Simulation summary

Task: estimate the r²SCAN+U result for CoAl4B2O10 in P21/c.
Answer: magnitude of the B quadrupole coupling constant 0.416 MHz and highest ν$_{NQR}$(B) 0.229 MHz

Q: What does r²SCAN give for W$_3$Mo$_4$Cr in P4/mmm (remark: metallic, and in good metals electrons carry most of the heat)?
A: The B/G is 1.99, the longitudinal speed of sound is 5.73 km/s, the transverse speed of sound is 3.14 km/s, the Debye sound velocity v$_D$ is 3.50 km/s, the Debye temperature T$_D$ is 420 K and the amorphous limit of the lattice thermal conductivity is 1.1 W/m-K.

Task: estimate the r²SCAN+rVV10 result for C2H8Fe2N8O7S4 in P-1.
Answer: E$_f$ -0.42 eV/atom

Q: What does r²SCAN+U give for CoMnO$_4$ in P-1?
A: The avg. Bader charge (Co) is 1.73 e, the avg. Bader charge (Mn) is 2.06 e and the avg. Bader charge (O) is -0.95 e.

Q: What does r²SCAN give for Sr$_2$InO$_3$F in P4/nmm?
A: The atomic volume is 15.7 Å³/atom.

Q: What does r²SCAN+rVV10 give for Rb$_2$PrSmSe$_4$ in P2/m (remark: 4f levels left out)?
A: The E_above_hull is 2 meV atom⁻¹ and the ρ is 5.04 g/cm3.

Q: What does HSE06 + spin-orbit coupling give for conduction electrons in SrCa$_2$N$_2$ in P-3m1?
A: The absolute Seebeck coefficient S(T = 600 K) at doping level N = 1e+18 cm⁻³ is -427 μV/K, the absolute Seebeck coefficient S(T = 600 K) at doping level N = 1e+19 cm⁻³ is -238 μV/K, the absolute Seebeck coefficient S(T = 600 K) at doping level N = 1e+20 cm⁻³ is -123 μV/K and the absolute Seebeck coefficient S(T = 600 K) at doping level N = 1e+21 cm⁻³ is -105 μV/K.

Task: estimate the r²SCAN result for RhTi$_4$S$_8$ in C2/m.
Answer: avg. Bader charge (Rh) 0.52 e, avg. Bader charge (Ti) 1.78 e and avg. Bader charge (S) -0.95 e

Q: What does HSE06 give for Cr3SeI6Br in P3m1?
A: The largest sphere-integrated Cr moment magnitude is 3.11 Bohr magnetons, the largest sphere-integrated Se moment magnitude is 0.28 Bohr magnetons and the largest sphere-integrated I moment magnitude is 0.10 Bohr magnetons.

Q: What does r²SCAN + spin-orbit coupling give for Ca$_3$In$_2$As$_4$ in Pnnm (remark: The undoped crystal's own electrons and holes change the coefficient by 10 μV/K or more up to 10¹⁸ per cm³ at 900 K, and the second set's often at heavier doping and lower temperature too. Those values hang on the gap, and on giving electrons and holes the same relaxation time. r2SCAN usually makes a gap too narrow. HSE06 gives these bands a gap of 0.82 eV)?
A: The intrinsic c-axis thermopower at 300 K is -836 μV/K, the intrinsic c-axis thermopower at 600 K is -497 μV/K and the intrinsic c-axis thermopower at 900 K is -398 μV/K.

Task: estimate the r²SCAN+rVV10 result for HfO$_2$ (001) (P4$_2$/nmc) grown on BaTe$_3$ (001) (P-42$_1$m).
Answer: separation work 0.41 J/m^2, shortest nearest-neighbor distance across the interface 2.65 Å and interface dipole Δ 0.62 eV

Q: What does r²SCAN shifted to the HSE06 gap give for SrPrCuSe$_2$S in Cmcm?
A: The RI (long-wavelength limit) is 2.55, the ε$_∞$ is 6.52, the optical constant n at 589 nm is 2.78, the birefringence Δn at long wavelengths is 0.077, the birefringence at 589 nm is 0.076 and the E$_{onset}$ (direct absorption, α = 1/μm) is 2.44 eV.

Task: estimate the r²SCAN result for Sr$_2$ZrGeO$_6$ in Fm-3m.
Answer: modulus of elasticity in shear 109 GPa, elastic modulus (E) 272 GPa, negative ratio of transverse to axial strain 0.25, ρ 5.81 g/cm3, B 184 GPa and universal anisotropy 0.01

Task: estimate the r²SCAN+U result for Sm2MnTiO6 in P21/c.
Answer: magnitude of the Ti quadrupole coupling constant 7.94 MHz and highest ν$_{NQR}$(Ti) 1.59 MHz

Task: estimate the r²SCAN result for Sr$_2$ScTaO$_6$ in C2/m.
Answer: E$_f$ -3.50 eV/atom

Q: What does DD-RSH-CAM give for magnesium on the tungsten site in monoclinic MgWO$_4$?
A: The charge-state transition level (3+/4+) referenced to the VBM is 1.75 eV, the charge-state transition level (3+/4+) under the CBM is 4.41 eV, the charge-state transition level (+/3+) referenced to the VBM is 1.98 eV, the charge-state transition level (+/3+) under the CBM is 4.18 eV, the charge-state transition level (2-/-) referenced to the VBM is 2.60 eV and the charge-state transition level (2-/-) under the CBM is 3.57 eV.

Task: estimate the HSE06+D3(BJ) result for TiSTe in P-6m2.
Answer: E$_f$ -1.01 eV/atom

Task: estimate the PBEsol result for MnP-type NiSi.
Answer: atomic volume 11.8 Å³/atom
In experiments on it, the volume is 12.09 Å³/atom (diffraction).

Q: What does r²SCAN give for CaPdCd$_2$ in Pnma?
A: The plasma frequency ω$_p$ is 4.18 eV, the root mean square (RMS) electron velocity on the Fermi surface is 5.54 ×10⁵ m/s, the ρ$_{0λ}$ product is 16.7 ×10⁻¹⁶ Ω m², the plasma frequency along the direction where it is lowest is 3.75 eV, the largest intraband plasma frequency is 4.54 eV and the best-axis ρλ is 14.4 ×10⁻¹⁶ Ω m².

Task: estimate the r²SCAN result for KAlS$_2$ in I-42d (lattice fixed to that of KAlSe$_2$) (remark: without LO-TO splitting).
Answer: maximum zone-center phonon frequency (no LO-TO splitting) 393 cm^-1

Q: What does r²SCAN give for Li4Tb3BiS8 in R-3m (remark: 4f levels left out)?
A: The computed E$_{gap}$ with SO coupling is 2.21 eV.

Q: What does r²SCAN+rVV10 give for Na$_3$AlTe$_3$ in P2$_1$/c?
A: The modulus of elasticity in shear is 8.3 GPa, the elastic modulus (E) is 21.8 GPa, the negative ratio of transverse to axial strain is 0.31, the ρ is 3.72 g/cm3, the B is 19.3 GPa and the universal anisotropy is 0.47.

Q: What does rev-vdW-DF2 give for SrSbO$_2$Cl in Cmcm?
A: The E$_f$ is -2.26 eV/atom.

Q: What does HSE06 give for W on Hf's site in amorphous HfSiO4 (mean over sites) (remark: this method failed its lab check; a learned potential made the glass)?
A: The effective on-site correlation energy U at charge +1 is 0.97 eV and the effective on-site correlation energy U at charge 0 is 1.00 eV.

Q: What does HSE06 give for C$_4$H$_6$O$_3$ in P2$_1$/c?
A: The computed band-gap energy is 7.84 eV.

Q: What does r²SCAN give for Mn5SiC in Cmcm?
A: The free-carrier plasma energy without interband screening is 1.86 eV, the lowest of the three principal unscreened plasma energies is 1.54 eV, the absorptance averaged over the solar spectrum in the opaque limit is 45 %, the visible light transmission (VLT) through a 10 nm film is 22 % and the average interband ε₂ between 800 and 2500 nm is 37.

Q: What does r²SCAN give for Mg$_3$Si$_9$B$_{36}$C in R3m (remark: signs depend on the cell's orientation)?
A: The d$_{15}$ is -2.7 pC/N, the d$_{22}$ is -0.1 pC/N, the d$_{31}$ is 0.3 pC/N and the d$_{33}$ is -3.1 pC/N.

Q: What does HSE06 give for Cs$_2$CdClI$_3$ in Immm?
A: The E$_f$ is -1.44 eV/atom.

Task: estimate the r²SCAN+rVV10 result for C6O2N4F6 in P21/c.
Answer: magnetization M 0.00 Bohr magnetons per atom

Q: What does r²SCAN+rVV10 and r²SCAN give for NiGeSe$_3$ in C2/m?
A: The dimensionless Fröhlich coupling strength for electrons is 0.147, the electron polaron binding energy is 4.0 meV, the electron effective mass including polaronic renormalisation is 0.53 m_e, the dimensionless Fröhlich hole–phonon coupling constant is 0.203, the polaron binding energy for holes is 5.8 meV and the h⁺ polaron eff. mass is 1.2 m_e.

Task: estimate the DD-r²SCANH result for calcium at the potassium position in CsK$_2$ScP$_2$O$_8$ in P-3m1 (on 1 of 4 sublattice sites).
Answer: computed largest energy gap near the Fermi level 5.769 eV and maximum site-projected spin moment 0.585 Bohr magnetons

Task: estimate the HISS+SOC result for ordered Sn$_{0.125}$Ge$_{0.625}$Si$_{0.25}$ in Cmm2 (biaxially strained by +4.5% in the (001) plane, cell otherwise fixed).
Answer: energy difference ΔE with respect to the unstrained lattice 49.63 meV atom⁻¹ and average in-plane stress (tensile positive) 6.926 GPa